Calculated properties

With GGA-PBEsol, we obtain for LiNbO3-type TaLiO<sub>3</sub> a shear modulus (Hill average) of 91.36 GPa, a Young's modulus (Hill average) of 222.6 GPa, an elastic constant C11 of 236.0 GPa, an elastic constant C12 of 51.83 GPa, an elastic constant C13 of 86.19 GPa and an elastic constant C33 of 275.7 GPa. Experiment gives it a shear modulus of 92.02 GPa (trigonal, 298 K, Hill average of single-crystal elastic constants), a Young's modulus of 200 GPa (approximate value), a C11 of 228 GPa (single crystal, 298 K, constant electric field), a C12 of 47 GPa (single crystal, 298 K), a C13 of 80 GPa (single crystal, 298 K, constant field) and a C33 of 271 GPa (single crystal).

With PET-OMat-S (machine-learned potential), we obtain for tetragonal Al<sub>2</sub>CuNi [#123] a shear modulus (Hill average) of 55.80 GPa, a Young's modulus (Hill average) of 147.4 GPa, an elastic constant C11 of 170.0 GPa, an elastic constant C12 of 123.2 GPa, an elastic constant C13 of 121.0 GPa and an elastic constant C33 of 163.5 GPa.

With PET-MAD-S 1.6 (machine-learned potential), we obtain for tetragonal PtMo<sub>2</sub>Ta [#131] a shear modulus (Hill average) of 77.35 GPa, a Young's modulus (Hill average) of 207.2 GPa, an elastic constant C11 of 407.2 GPa, an elastic constant C12 of 120.7 GPa, an elastic constant C13 of 134.0 GPa and an elastic constant C33 of 345.0 GPa.

With Stillinger-Weber (force field), we obtain for Cd7HgSe8 [Cm] a shear modulus (Hill average) of 29.52 GPa and a Young's modulus (Hill average) of 74.75 GPa.

With GGA-PBEsol, we obtain for cubic Al<sub>2</sub>CdO<sub>4</sub> [#227] (on the lattice of ZnAl2O4) a shear modulus (Hill average) of 54.88 GPa, a Young's modulus (Hill average) of 154.8 GPa, an elastic constant C11 of 323.8 GPa, an elastic constant C12 of 271.8 GPa and an elastic constant C44 of 90.03 GPa.

Calculations on tetragonal Rb<sub>2</sub>IBr [#123] with PET-OMAD-S (machine-learned potential) yield a shear modulus (Hill average) of 5.92 GPa, a Young's modulus (Hill average) of 15.31 GPa, a highest zone-centre vibration of the computed cell of 92.40 cm⁻¹, an energy of mixing from RbI and RbBr in the Fm-3m structure of 15.08 meV/atom, a Poisson's ratio (Hill average) of 0.293 and a longitudinal speed of sound in a polycrystal of 2.401 km/s.

With PET-OMAD-S (machine-learned potential), we obtain for cubic Al<sub>3</sub>Ir [#221] a shear modulus (Hill average) of 44.63 GPa, a Young's modulus (Hill average) of 124.4 GPa, an energy relative to the Pmm2 structure of -6.08 meV/atom, a Poisson's ratio (Hill average) of 0.394, a longitudinal speed of sound in a polycrystal of 5.664 km/s and a transverse speed of sound in a polycrystal of 2.372 km/s.

With PET-OMat-S (machine-learned potential), we obtain for tetragonal Al<sub>2</sub>AsSb [#115] (on the lattice of Ga2AsSb) a shear modulus (Hill average) of 32.68 GPa, a Young's modulus (Hill average) of 82.09 GPa, an elastic constant C11 of 106.3 GPa, an elastic constant C12 of 21.70 GPa, an elastic constant C13 of 41.16 GPa and an elastic constant C33 of 83.70 GPa.

Calculations on cubic PbCd<sub>3</sub> [#221] with GGA-PBEsol yield a shear modulus (Hill average) of 9.76 GPa, a Young's modulus (Hill average) of 27.58 GPa, a highest zone-centre vibration of the computed cell of 106.8 cm⁻¹, a Poisson's ratio (Hill average) of 0.413, a longitudinal speed of sound in a polycrystal of 2.630 km/s and a transverse speed of sound in a polycrystal of 1.013 km/s.

With PET-OMAD-S (machine-learned potential), we obtain for γ-CuBr [#216] a shear modulus (Hill average) of 10.18 GPa, a Young's modulus (Hill average) of 28.74 GPa, an elastic constant C11 of 61.11 GPa, an elastic constant C12 of 50.91 GPa, an elastic constant C44 of 16.11 GPa and a Poisson's ratio (Hill average) of 0.412. Experimentally, it has a C11 of 43.5 GPa, a C12 of 34.9 GPa and a C44 of 14.7 GPa.

With GGA-PBEsol, we obtain for tetragonal SnScSe<sub>2</sub>I [#119] a shear modulus (Hill average) of 12.28 GPa, a Young's modulus (Hill average) of 33.52 GPa, an elastic constant C11 of 52.82 GPa, an elastic constant C12 of 37.67 GPa and an elastic constant C13 of 29.04 GPa.

With PET-OMAD-S (machine-learned potential), we obtain for cubic Sr<sub>4</sub>Se<sub>3</sub>S [#221] a shear modulus (Hill average) of 28.58 GPa, a Young's modulus (Hill average) of 71.48 GPa, a highest zone-centre vibration of the computed cell of 166.8 cm⁻¹, an energy of mixing from SrS and SrSe in the Fm-3m structure of 9.388 meV/atom, a Poisson's ratio (Hill average) of 0.251 and a longitudinal speed of sound in a polycrystal of 4.398 km/s.

Calculations on tetragonal In<sub>2</sub>NP [#115] with PET-OMAD-S (machine-learned potential) yield a shear modulus (Hill average) of 39.25 GPa, a Young's modulus (Hill average) of 103.0 GPa, an elastic constant C11 of 170.2 GPa, an elastic constant C12 of 36.14 GPa, an elastic constant C13 of 70.47 GPa and an elastic constant C33 of 125.4 GPa.

With PET-OMAD-S (machine-learned potential), we obtain for cubic SnRu<sub>2</sub>Lu [#225] a shear modulus (Hill average) of 76.97 GPa, a Young's modulus (Hill average) of 199.3 GPa, an elastic constant C11 of 275.3 GPa, an elastic constant C12 of 104.7 GPa, an elastic constant C44 of 71.85 GPa and a Poisson's ratio (Hill average) of 0.294.

With PET-MAD-S 1.6 (machine-learned potential), we obtain for Cs2LiBi [Cmcm] a shear modulus (Hill average) of 6.03 GPa, a Young's modulus (Hill average) of 15.10 GPa, a highest zone-centre vibration of the computed cell of 399.8 cm⁻¹, a Poisson's ratio (Hill average) of 0.252, a longitudinal speed of sound in a polycrystal of 2.049 km/s and a transverse speed of sound in a polycrystal of 1.180 km/s.

With PBE+D3(BJ), we obtain for zinc-blende GaAs [F-43m] a shear modulus (Hill average) of 42.43 GPa, a Young's modulus (Hill average) of 105.3 GPa, an elastic constant C11 of 106.6 GPa, an elastic constant C12 of 48.19 GPa and an elastic constant C44 of 54.49 GPa. Experiment gives it a shear modulus of 46.6 GPa, a Young's modulus of 119 GPa (single crystal), a C11 of 118.1 GPa (zincblende, single crystal, pure), a C12 of 53.8 GPa (zincblende, 300 K, recommended value) and a C44 of 58.9 GPa (single crystal).

Calculations on rocksalt SnS (on the lattice of SnSe) with LDA yield a shear modulus (Hill average) of 30.34 GPa, a Young's modulus (Hill average) of 73.52 GPa, an elastic constant C11 of 105.3 GPa, an elastic constant C12 of 11.07 GPa, an elastic constant C44 of 22.44 GPa and a Poisson's ratio (Hill average) of 0.211. Experimentally, SnS (Pnma) has a shear modulus of 23.1 GPa (at room temperature, from the speeds of sound, on a sintered polycrystal). Experimentally, unstrained SnS (Pnma) has a Young's modulus of 39.6 GPa (ultrasonic pulse echo) and a Poisson's ratio of 0.37 (ultrasonic pulse echo).

With MACE-MPA-0 (machine-learned potential), we obtain for tetragonal AlTiN<sub>2</sub> [#115] a shear modulus (Hill average) of 75.52 GPa, a Young's modulus (Hill average) of 199.2 GPa, an elastic constant C11 of 308.9 GPa, an elastic constant C12 of 124.5 GPa, an elastic constant C13 of 142.1 GPa and an elastic constant C33 of 225.1 GPa. Experiment gives Ti0.5Al0.5N (alloy) a Young's modulus of 450 GPa (film, approximate, sputtered coating, residual stress -1.5 GPa).

Calculations on L12-ordered AgCu<sub>3</sub> with PET-MAD-S 1.6 (machine-learned potential) yield a shear modulus (Hill average) of 45.09 GPa, a Young's modulus (Hill average) of 120.4 GPa, an energy of mixing from Ag and Cu in the Fm-3m structure of 93.93 meV/atom, a Poisson's ratio (Hill average) of 0.335, a longitudinal speed of sound in a polycrystal of 4.366 km/s and a transverse speed of sound in a polycrystal of 2.173 km/s.

With PET-OMAD-S (machine-learned potential), we obtain for cubic PbF<sub>2</sub> [#225] a shear modulus (Hill average) of 19.08 GPa, a Young's modulus (Hill average) of 52.33 GPa, an elastic constant C11 of 95.65 GPa, an elastic constant C12 of 53.61 GPa, an elastic constant C44 of 17.89 GPa and a Poisson's ratio (Hill average) of 0.371. As measured, it has a shear modulus of 22.97 GPa (fluorite, single crystal, 300 K, Hill average of single-crystal constants, ultrasonic pulse), a Young's modulus of 60.6 GPa (β), a C11 of 88.8 GPa (fluorite, single crystal), a C12 of 47.2 GPa (fluorite, single crystal), a C44 of 24.54 GPa (fluorite, single crystal) and a Poisson's ratio of 0.33 (β).

With PET-OMAD-S (machine-learned potential), we obtain for tetragonal Ga<sub>2</sub>InSb<sub>3</sub> [#119] a shear modulus (Hill average) of 22.87 GPa, a Young's modulus (Hill average) of 58.66 GPa, an elastic constant C11 of 81.62 GPa, an elastic constant C12 of 18.24 GPa, an elastic constant C13 of 34.74 GPa and an elastic constant C33 of 66.06 GPa.

Calculations on Al<sub>2</sub>MgO<sub>4</sub> spinel with GGA-PBEsol yield a shear modulus (Hill average) of 98.10 GPa, a Young's modulus (Hill average) of 251.2 GPa, an elastic constant C11 of 265.8 GPa, an elastic constant C12 of 152.7 GPa and an elastic constant C44 of 141.9 GPa. When Al2MgO4 (Fd-3m) is measured, the shear modulus is 106 GPa (294 K, impulse excitation of vibration), the Young's modulus is 260 GPa (ceramic), the C11 is 281.3 GPa (293 K, resonant sphere technique), the C12 is 153.72 GPa (spinel, single crystal, 298 K) and the C44 is 154.8 GPa (spinel, single crystal, 298 K, adiabatic, synthetic crystal, ultrasonic pulse-echo-overlap).

Calculations on trigonal Cd<sub>2</sub>BaP<sub>2</sub> [#164] with GGA-PBEsol yield a shear modulus (Hill average) of 34.87 GPa, a Young's modulus (Hill average) of 87.24 GPa, an elastic constant C11 of 112.9 GPa, an elastic constant C12 of 33.62 GPa and an elastic constant C13 of 33.36 GPa.

With GGA-PBEsol, we obtain for rhombohedral AlGaN<sub>2</sub> [#166] (+2% biaxial strain in the (11-20) plane) a shear modulus (Hill average) of 155.8 GPa, a Young's modulus (Hill average) of 376.3 GPa, an energy relative to the unstrained cell of 12.45 meV/atom, a mean in-plane stress, positive in tension of 11.37 GPa and a Poisson's ratio (Hill average) of 0.208.

With EAM (force field), we obtain for TiMo [Pm-3m] a shear modulus (Hill average) of 85.56 GPa, a Young's modulus (Hill average) of 221.2 GPa, an elastic constant C11 of 265.4 GPa, an elastic constant C12 of 134.1 GPa, an elastic constant C44 of 102.1 GPa and a Poisson's ratio (Hill average) of 0.293.

Calculations on NaNCO [R3m] (+2.4% biaxial strain in the (0001) plane) with GGA-PBEsol yield a shear modulus (Hill average) of 6.10 GPa, a Young's modulus (Hill average) of 16.80 GPa, an elastic constant C11 of 30.31 GPa, an elastic constant C12 of 10.30 GPa and an elastic constant C13 of 17.16 GPa.

Calculations on PtCu3 [Pm-3m] (at 3 GPa) with PET-OMAD-S (machine-learned potential) yield a shear modulus (Hill average) of 63.64 GPa, a Young's modulus (Hill average) of 171.9 GPa, an elastic constant C11 of 237.6 GPa, an elastic constant C12 of 169.0 GPa, an elastic constant C44 of 96.12 GPa and a Poisson's ratio (Hill average) of 0.351.

With GGA-PBEsol, we obtain for wurtzite ZnS [P63mc] (+1% biaxial strain in the (0001) plane) a shear modulus (Hill average) of 33.74 GPa, a Young's modulus (Hill average) of 87.97 GPa, an elastic constant C11 of 121.5 GPa, an elastic constant C12 of 55.46 GPa and an elastic constant C13 of 43.74 GPa. In the lab, unstrained ZnS (P63mc) shows a shear modulus of 33.3 GPa (single crystal), a Young's modulus of 87.3 GPa (single crystal), a C11 of 131.2 GPa, a C12 of 59 GPa (single crystal, ultrasonic) and a C13 of 50.9 GPa.

With PET-OMAD-S (machine-learned potential), we obtain for fcc Ca [Fm-3m] a shear modulus (Hill average) of 8.32 GPa, a Young's modulus (Hill average) of 21.58 GPa, an elastic constant C11 of 22.20 GPa, an elastic constant C12 of 15.45 GPa, an elastic constant C44 of 14.99 GPa and a Poisson's ratio (Hill average) of 0.297. Experiment gives it a shear modulus of 7.35 GPa, a Young's modulus of 19.52 GPa (fcc (A1), 348 K), a C11 of 22.8 GPa (single crystal), a C12 of 16 GPa (single crystal), a C44 of 16 GPa and a Poisson's ratio of 0.31 (348 K).

With GGA-PBEsol, we obtain for cubic MgO [#225] (-1.5% biaxial strain in the (001) plane) a shear modulus (Hill average) of 132.4 GPa, a Young's modulus (Hill average) of 315.5 GPa, an energy relative to the unstrained cell of 4.586 meV/atom, a mean in-plane stress, positive in tension of -5.367 GPa and a Poisson's ratio (Hill average) of 0.192. In the lab, unstrained MgO (Fm-3m) shows a Young's modulus of 310 GPa (ceramic, 298 K) and a Poisson's ratio of 0.175. In the lab, unstrained MgO (periclase, Fm-3m) shows a shear modulus of 130.3 GPa (298 K, isotropic average).

With PET-OMAD-S (machine-learned potential), we obtain for β-HGaO<sub>2</sub> [#31] a shear modulus (Hill average) of 101.4 GPa, a Young's modulus (Hill average) of 249.7 GPa, a Poisson's ratio (Hill average) of 0.231, a longitudinal speed of sound in a polycrystal of 7.303 km/s, a transverse speed of sound in a polycrystal of 4.321 km/s and an elastic Debye temperature of 717.0 K.

With PET-OMAD-S (machine-learned potential), we obtain for trigonal Bi<sub>2</sub>Mg<sub>2</sub>Ca [#164] a shear modulus (Hill average) of 23.87 GPa, a Young's modulus (Hill average) of 58.47 GPa, an elastic constant C11 of 68.32 GPa, an elastic constant C12 of 22.66 GPa, an elastic constant C13 of 19.00 GPa and an elastic constant C33 of 61.60 GPa.